r2SCAN gives In3TaO6 (P312, No. 149) a G of 32 GPa and an E of 86 GPa.

rVV10 predicts that PdSe2 (P21/c, No. 14) (-1% isotropic strain within the (010) plane) has an atomic volume of 22.4 Å^3/atom. In the lab, unstrained PdSe2 (Pbca) shows a volume of 21.20 Å³/atom (diffraction).

r2SCAN predicts that ZrCoRuSn (F-43m, No. 216) has a total DOS at the Fermi energy calculated with SOC of 0.34 per eV per atom.

r2SCAN gives Sr3Ca6Mg (P21/m) a formation enthalpy of 0.02 eV/atom.

r2SCAN predicts that K4Al2Nb11O20F (I4/mmm, No. 139) has an average Bader volume of K of 17.9 Å3, an average Bader volume of Al of 3.6 Å3, an average Bader volume of Nb of 11.8 Å3, an average Bader volume of O of 13.4 Å3 and an average Bader volume of F of 13.3 Å3.

r2SCAN+rVV10 predicts that ordered Sr0.75Ca0.25S (Cmmm, No. 65) (T = 300 K) has a phonon thermal conductivity of 8.9 W/m-K, a monoisotopic lattice thermal conductivity of 9.0 W/m-K, a κL at 100 nm grain size of 4.8 W/m-K, a lattice thermal diffusivity of 5.9 mm²/s, an isochoric heat capacity per unit volume of 1.49 MJ/(m³ K) and an anharmonic phonon linewidth as a percentage of phonon frequency (weighted by heat capacity) of 0.98.

r2SCAN gives NdOBr (P4/nmm) a mean longitudinal optical phonon energy of 36 meV.

r2SCAN gives La2Sc3Ni5 (P63/mmc, No. 194) a mass density of 5.81 g/cm^3, an energy relative to competing phases of 171 meV/atom, an E_coh per atom of 4.55 eV/atom and a density of states at the Fermi level of 0.67 per eV per atom.